r2SCAN meta-GGA run on VMo3C4 in R3m finished: maximum local magnetic moment = 0.50 μ_B, magnetization = 0.08 T, abs((N_↑ − N_↓)/(N_↑ + N_↓)) at EF = 52 %, ferromagnetic stabilization energy relative to the lowest competing magnetic order = 1 meV per magnetic atom
r2SCAN meta-GGA run on ZnCo2InSe4 in P-42m, #111 finished: mass per unit volume = 5.46 g/cm3, E_compound − E_competing phases = 53 meV per atom, cohesive energy of the solid = 3.43 eV per atom, Fermi-level density of states = 0.17 per eV per atom
PBEsol with the coupling to phonons run on Ra2SrCa in F-43m, #216 finished: electronic specific heat coefficient γ = 17.08 mJ/(mol K²)
r2SCAN meta-GGA run on ZrTiN in Pmn21, #31 finished: wavenumber of the lowest-lying optical phonon at the Brillouin zone centre (negative if imaginary) = 61.88 cm⁻¹
r2SCAN meta-GGA run on LaPdSi3 in I4mm finished: mass per unit volume = 5.96 g/cm3, E_compound − E_competing phases = 6 meV per atom, cohesive energy of the solid = 5.13 eV per atom, Fermi-level density of states = 0.24 per eV per atom
GGA-PBEsol run on CsCl-type ruthenium monoaluminide, -3% biaxial strain in the (001) plane finished: product of resistivity and electron mean free path in the ab plane = 5.316 10⁻¹⁶ Ω m², product of resistivity and electron mean free path along the c direction = 5.663 10⁻¹⁶ Ω m², strain-induced change in total energy = 27.61 meV per atom, mean in-plane normal stress in the tension-positive convention = -11.40 GPa
r2SCAN meta-GGA run on lanthanum copper oxytelluride in P4/nmm, #129 finished: mass per unit volume = 7.02 g/cm3, E_compound − E_competing phases = 3 meV per atom, cohesive energy of the solid = 5.32 eV per atom
DFT-LDA run on BeHgS2 in P-4m2 finished: volume = 19 A^3/atom
r2SCAN meta-GGA run on RbSeO2F in P31, #144 finished: high-frequency dielectric constant ε∞ (r2SCAN) = 2.74
r²SCAN+rVV10 run on Ca3BiF4 in P4/mmm finished: volume = 17 A^3/atom
r2SCAN meta-GGA run on Sc3Zr5Co4Si8 in Pmm2, #25 finished: mass per unit volume = 5.51 g/cm3, E_compound − E_competing phases = 68 meV per atom, cohesive energy of the solid = 5.65 eV per atom, Fermi-level density of states = 0.60 per eV per atom
rev-vdW-DF2 run on alpha-mercury(I) molybdate in C2/c, #15, two-dimensional crystal, 2 layers finished: cleaving energy = 0.6 J/m^2
r²SCAN+rVV10 run on BiAlTe3 in R3m, #160 finished: magnetization M = 0.0 μ_B/atom
r²SCANh run on Mn2VSe3 in R3m finished: r²SCANh bandgap Eg = 1.77 eV, Eg,dir − Eg (r2SCANh) = 0.50 eV
r²SCAN+U run on BiCoAsO6 in P1, #1 finished: volume = 12 A^3/atom
GW (G0W0 from r²SCAN) run on lead diformate in Imm2, #44, start: r²SCAN finished: calculated band gap = 6.2 eV
GGA-PBEsol run on Ta3N4 in Pm-3m, #221 finished: volume = 11 A^3/atom
r²SCAN+U fit to orders run on Sr2Fe2O5 in Cmmm, #65, transition: Néel finished: Curie-Weiss temperature from energy mapping = -1338 K, magnon band width W_mag (fit to spin configurations) = 123 meV, spin-wave speed c from a spin model fitted to the energies of magnetic orderings = 41.3 km/s
PBE+D3(BJ) run on monoclinic InSe in C2/m, +0.75% uniaxial strain along [010] finished: cell parameter a = 11.88 angstrom, unit-cell parameter b = 4.171 angstrom, c-axis lattice parameter = 4.475 angstrom, mass per unit volume = 6.202 g/cm3, mean NN distance = 2.687 angstrom, min. Se–1NN distance = 2.687 angstrom; vs experimental value: unstrained InSe (phase not stated): density = 5.55 g/cm³
GFN1-xTB (tight binding) run on face-centered cubic palladium finished: volume = 16 A^3/atom; vs experimental value: volume = 14.75 Å³/atom (diffraction)
GGA-PBE run on Ta2RuCu in I4/mmm, #139 finished: calculated band gap = 0.0 eV
r²SCAN, from the optical spectrum run on CaTaN2 in P63/mmc, #194 finished: intraband plasma frequency = 5.20 eV
HSE06 hybrid DFT run on GeN in P-3m1, #164 finished: calculated band gap = 1.7 eV
GGA-PBEsol run on NbRu2Ir in P4/mmm, #123 finished: average DOS within approximately ±0.2 eV of the Fermi level = 0.909 states/eV per atom, mean Fermi speed = 4.845 10⁵ m/s, Hill-averaged shear modulus GH = 166.9 GPa, VRH Young's modulus = 425.2 GPa, elastic modulus C11 = 461.8 GPa, elastic modulus C12 = 241.3 GPa
GGA-PBEsol run on AlB2-type molybdenum diboride (remark: without LO-TO splitting) finished: top zone-centre optical mode = 848 cm⁻¹
time-dependent LDA run on AlHS2 in Cc, #9 finished: main EELS peak energy (TDDFT) = 18.4 eV
r²SCAN+rVV10 run on GeAs2Te2 in C2/m, #12 finished: volume = 30 A^3/atom
TASK run on potassium lanthanum sulfide in R-3m, #166 finished: electron effective mass = 0.80 m_e
r2SCAN meta-GGA run on TiPtCoAl in P4mm, #99 finished: product of resistivity and electron mean free path in the ab plane = 7.524 10⁻¹⁶ Ω m², product of resistivity and electron mean free path along the c direction = 35.16 10⁻¹⁶ Ω m²
GGA-PBEsol run on Ni3GeTe2 in P63/mmc, #194 finished: magnetization M = 0.0 μ_B/atom
r²SCAN, from the optical spectrum run on Sc2NiPt in Fm-3m, #225 finished: intraband plasma frequency = 6.09 eV
r2SCAN meta-GGA run on berlinite (aluminium orthophosphate) in P3121, #152 finished: clamped-ion dielectric permittivity ε(∞) = 2.36; vs experimental value: electronic permittivity = 2.35 (along c, optical value quoted from Weber's handbook)